DFT results

Task: estimate the LDA result for Hf2RuPdP2 (Fdd2).
Answer: computed band gap 0.71 eV

Task: estimate the GGA-PBEsol result for YTiNi (P4/nmm).
Answer: computed band gap 0.00 eV

In experiments on MnPS3 (C2/m), the band gap is 3.0 eV.
Q: What does G0W0@r2SCAN with spin-orbit coupling give for MnPS3 (C2/m) (lattice parameters and atomic positions from r2SCAN+rVV10)?
A: The computed band gap is 3.12 eV.

Q: What does HSE give for BaGeO3 (R-3m) (on the lattice of BaSiO3)?
A: The computed band gap is 4.78 eV.

Task: estimate the r2SCAN+U result for Na2LiMn(CO3)(PO4) (P21/m).
Answer: computed band gap 4.15 eV

Experimentally, unstrained SiO2 (phase not stated) has a band gap of 9.0 eV (300 K).
Task: estimate the HSE result for moganite (SiO2) (C2/c) ((010)-plane biaxial strain: -1.6%).
Answer: computed band gap 7.90 eV

Q: What does HSE give for C4H8N4 (P21/c)?
A: The computed band gap is 6.30 eV.

Q: What does DD-PBE0 give for GaAl2P3 (P3m1) (8 GPa)?
A: The computed band gap is 2.01 eV.

Q: What does HSE give for MnPt7N16 (R-3)?
A: The computed band gap is 1.21 eV.

Q: What does r²SCAN give for Zr3Pt3Al2Ga (Amm2) (remark: doubtful: it relaxed to a cell whose proportions differ from the given one's by over 8%)?
A: The computed band gap is 0.00 eV.

Measurements on CoCl2 (R-3m) find an optical gap of 3.35 eV (single crystal, charge-transfer absorption edge).
Task: estimate the GW (G0W0@r2SCAN) result for CdCl2-type CoCl2 (R-3m).
Answer: computed band gap 3.33 eV

Q: What does HSE give for ordered Mg0.25Cd0.75S (C2/m)?
A: The computed band gap is 1.53 eV.

Task: estimate the HSE result for K3SnGe2Br9 (P-3m1).
Answer: computed band gap 0.74 eV

Q: What does HSE give for NaSrCaGeN3 (C2/c)?
A: The computed band gap is 3.11 eV.

Q: What does HISS+SOC give for CsZnTlF4 (I4mm)?
A: The computed band gap is 5.80 eV.

Measurements on Lu3Al5O12 (Ia-3d) find a band gap of 7.0 eV (garnet).
Task: estimate the HSE result for Lu3Al5O12 garnet.
Answer: computed band gap 6.64 eV